r2SCAN+rVV10 with HSE06 band edges run on TlDySe2 (R-3m, No. 166), Pb_Tl center (remark: further charges may be stable) finished: number of unpaired electrons in the +1 charge state = 0.00, number of unpaired electrons in the 0 charge state = 1
r2SCAN meta-GGA run on Mg14GaBi (Amm2, No. 38) finished: V_zz(Ga) = 6.17 ×10²¹ V/m², asymmetry parameter η of the Ga EFG tensor = 0.01, magnitude of the Ga quadrupole coupling constant = 25.5 MHz, maximum gallium nuclear quadrupole resonance (NQR) frequency = 12.8 MHz, V_zz(Bi) = -9.79 ×10²¹ V/m², asymmetry parameter η of the Bi EFG tensor = 0.52
r2SCAN meta-GGA run on Tm(SO4)(OH) (P21/c), at 600 K finished: phonon frequency at which cumulative κ_lat reaches 50% of the total = 47 cm⁻¹, phonon frequency at which cumulative κ_lat reaches 90% of the total = 193 cm⁻¹
r2SCAN meta-GGA run on AgAlSnSe4 (I-4) finished: average volume per atom = 27 Å³/atom
r2SCAN+rVV10 with HSE06 band edges run on In2Se3-oct on PbI2 finished: conduction band offset E_c(In2Se3-oct) − E_c(PbI2) = -1.10 eV
r2SCAN meta-GGA run on Cs2PuO4 (I4/mmm, No. 139) finished: absolute local spin moment on Pu including SOC = 1.71 Bohr magnetons
r2SCAN meta-GGA run on MgBeSnPbAs4 (P1, No. 1) (remark: doubtful: the gap is so narrow that the bands may be inverted) finished: effective mass of electrons = 0.20 m0
r2SCAN meta-GGA run on Li3BaGe2 (C2/m), (100) surface finished: surface energy γ = 0.4 J m⁻²
r2SCAN meta-GGA run on ZnBe2S3 (I-4m2), temperature: 300, grain: 20 finished: c-axis κ_lat at 300 K from first-principles Boltzmann transport (r²SCAN) = 18.04 W/(m·K)
DFT (PBEsol) run on CdCN2 (C2/m, No. 12) finished: second-order elastic constant C11 = 119.4 GPa, second-order elastic constant C12 = 61.51 GPa, second-order elastic constant C13 = 81.27 GPa, second-order elastic constant C33 = 264.3 GPa, second-order elastic constant C44 = 11.72 GPa
r2SCAN+rVV10 run on Sc4SiTe3 (Pm-3m, No. 221) finished: ρ = 5.12 g/cm^3, energy above the lowest-energy combination of other phases = 101 meV per atom, cohesive energy per atom = 4.80 eV atom⁻¹, density of states at the Fermi energy = 0.42 per eV per atom
r2SCAN's bands fitted to HSE06's (with spin-orbit coupling) run on ordered Mg0.5Cd0.5Sb2 (F222, No. 22), temperature: 600, bands: hse06, carriers: holes, doping: 19 finished: HSE06+SOC band gap of the bands used = 0.94 eV
r2SCAN+rVV10 run on Eu3Ga2As4 (C2/c, No. 15) finished: free-carrier plasma frequency = 0.42 eV, rms Fermi velocity ⟨v_F²⟩^(1/2) = 1.88 ×10⁵ m/s, λ × ρ_0 = 575 ×10⁻¹⁶ Ω m², smallest intraband plasma frequency = 0.31 eV, maximum plasma energy ħω_p = 0.47 eV, ρλ product along the best axis = 462 ×10⁻¹⁶ Ω m²
r2SCAN+rVV10 run on La3Bi2Te (P-3m1, No. 164) finished: nearest-neighbour bond length d(La–Bi) = 3.27 Å, nearest-neighbour bond length d(La–Te) = 3.29 Å
r2SCAN meta-GGA run on MgZn5Te6 (P3m1, No. 156), +0.8% biaxial strain parallel to (10-10) finished: lowest zone-centre optic mode frequency (negative when imaginary) = 24.06 cm⁻¹, mean electronic dielectric constant ε_∞ = 7.270, n_avg (long-wavelength limit, mean over directions) = 2.696
r2SCAN meta-GGA run on CaAl2S4 (Cccm, No. 66) finished: shear modulus μ = 26.3 GPa, Young's modulus = 65.9 GPa, transverse contraction ratio = 0.25, ρ = 2.40 g/cm^3, incompressibility K = 42.3 GPa, universal elastic anisotropy (A_U) = 1.1
r2SCAN meta-GGA run on CoPd3Pt4 (I4/mmm, No. 139) finished: ρ = 16.3 g/cm^3
DFT (PBEsol) run on CrTe2 (Pa-3, No. 205) finished: lowest zone-centre optic mode frequency (negative when imaginary) = 61.56 cm⁻¹
r2SCAN meta-GGA run on Na3P (Pm-3m, No. 221) finished: bulk modulus K = 14 GPa; vs lab value: Na3P (hexagonal Na3As-type, P63/mmc): bulk modulus 26.5 GPa (powder, 300 K, XRD pressure-volume data)
r2SCAN+rVV10 run on Rb3PdBr6 (P21/c) finished: calculated smallest direct band-gap energy E_g,dir = 0.65 eV
r2SCAN meta-GGA run on V5NiIr4 (P4/mmm, No. 123) finished: magnetisation μ_0M = 0.34 T, spin polarization at the Fermi level = 8 %
HSE06 + spin-orbit coupling run on Na2S·5H2O (Cmcm, No. 63), conduction electrons finished: Seebeck coefficient at 900 K and a carrier concentration of 1e+18 cm⁻³ = -527 μV/K, Seebeck coefficient at 900 K and a carrier concentration of 1e+19 cm⁻³ = -331 μV/K, Seebeck coefficient at 900 K and a carrier concentration of 1e+20 cm⁻³ = -150 μV/K
MACE-MPA-0 (machine-learned potential) run on In2GaN2As (P3m1, No. 156) finished: lowest zone-centre optic mode frequency (negative when imaginary) = 56.27 cm⁻¹
DFT-LDA run on CaRuAs (P-6m2, No. 187) (remark: doubtful: it includes the strain energy of another functional's geometry) finished: E_f = -0.4 eV atom⁻¹
SCAN run on SrBiF6 (R-3m, No. 166), under 8 GPa finished: calculated VBM–CBM gap = 0.0 eV
HSE06 + spin-orbit coupling run on Ag2MgSiSe3S (Cm, No. 8), conduction electrons finished: Seebeck coefficient at 600 K and a carrier concentration of 1e+18 cm⁻³ = -376 μV/K, Seebeck coefficient at 600 K and a carrier concentration of 1e+19 cm⁻³ = -190 μV/K, Seebeck coefficient at 600 K and a carrier concentration of 1e+20 cm⁻³ = -60 μV/K
r2SCAN with HSE06's shift run on amorphous Si0.595N0.405:H (16 at.% H, 2.310 g/cm3) (remark: a learned potential made the glass; this method failed a lab check: refractive index) finished: n(633 nm) = 2.619
DFT (PBEsol) run on CaNbO3 (R3c, No. 161), Na_Ca center, site fraction 1/6 finished: substitution energy = 1.0 eV
r2SCAN+rVV10 run on Sr3SbAs (Pmmn, No. 59) finished: ΔE_hull = 6 meV per atom, cohesive energy per atom = 3.64 eV atom⁻¹, ρ = 4.34 g/cm^3, formation energy with SOC = -1.301 eV atom⁻¹
HSE06 hybrid DFT run on amorphous SiO2, Ge on Si's site, mean over sites (remark: this method failed its lab check; a learned potential made the glass; HSE06 spreads holes too much in silica; often metastable) finished: E(+1/0) - E_VBM = -0.26 eV, E_CBM - E(+1/0) = 7.75 eV
r2SCAN+rVV10 run on F-43m BAs(110) on Fddd SrN6(011) finished: ideal work of separation = 0.54 J m⁻², shortest interatomic distance across the interface = 1.54 Å, interface dipole = 1.98 eV
r2SCAN+U run on Cd2CoF6 (P4_2/mnm, No. 136) finished: ΔE_hull = 38 meV per atom, ρ = 5.25 g/cm^3